| crystal | space group | system | method | remark | result | expt. |
|---|---|---|---|---|---|---|
| Nb<sub>2</sub>Si<sub>2</sub>C<sub>3</sub> | #139 | - | PBEsol | - | elastic constant C33 430.8 GPa; elastic constant C44 66.60 GPa; Poisson's ratio (Hill average) 0.293; longitudinal speed of sound in a polycrystal 7.777 km/s; transverse speed of sound in a polycrystal 4.210 km/s; elastic Debye temperature 625.8 K | - |
| ordered WS<sub>1.5</sub>Se<sub>0.5</sub> | #6 | two-dimensional (2D) nanosheet, 1-layer | LDA | doubtful | surface electron affinity 4.2 eV | - |
| Mn<sub>2</sub>Co<sub>4</sub>AlSi | #123 | - | r2SCAN | - | largest atomic moment 3.08 μB; magnetisation 1.18 T; size of the spin polarisation at Fermi level 92 %; lead of parallel spins over the best other order 75 meV per magnetic atom | - |
| TiMo<sub>3</sub>Al<sub>2</sub>C<sub>2</sub> | #156 | - | r2SCAN | - | lowest optical phonon at the zone centre (negative if imaginary) 85.49 cm⁻¹ | - |
| CuAu-ordered Ga<sub>0.5</sub>Al<sub>0.5</sub>N | #115 | - | GW (G0W0 from PBE) | - | theoretical band gap 4.1 eV | - |
| normal spinel magnesium aluminate | - | under uniaxial strain of -3% in the [001] direction, other dimensions fixed | HSE06@PBE | - | theoretical band gap 7.4 eV | - |
| ruthenium diselenide | #136 | - | PBEsol | - | density of states within about 0.2 eV of the Fermi level 0.455 states/eV per atom | - |
| rock-salt barium sulfide | #225 | - | r2SCAN | - | volume 33 Å³ per atom | volume = 32.58 Å³/atom (diffraction) |
| CSi<sub>3</sub> | #115 | - | PBEsol | - | density 2.743 g/cm³; mean distance to the nearest neighbour 2.051 Å; lattice constant a 3.411 Å; lattice constant c 5.011 Å; mean distance from the C site to its 4 nearest neighbours 1.977 Å | - |
| antimony(III) oxyfluoride | #39 | - | the Bethe-Salpeter equation (on r2SCAN's bands) | - | binding energy of the lowest singlet exciton by the Bethe-Salpeter equation 0.644 eV; height of the first bright exciton above the lowest singlet 0.000 meV; total oscillator strength of the first bright exciton 0.24 per nm³; best-polarised oscillator strength of the first bright exciton 0.7 per nm³; height of the lowest singlet exciton above the lowest triplet 481.3 meV | - |
| WSSe | Cm | sheet, 1 layer | PBE+D3(BJ) | - | cleavage energy 0.5 J/m² | - |
| InAl<sub>2</sub>As<sub>3</sub> | #119 | - | PBEsol | - | lowest optical phonon at the zone centre (negative if imaginary) 61.32 cm⁻¹; mean lattice thermal conductivity at 300 K 18.41 W/(m K); lattice thermal conductivity across the c axis at 300 K 21.47 W/(m K); mean lattice thermal conductivity at 300 K with a single isotope of each element 18.43 W/(m K) | - |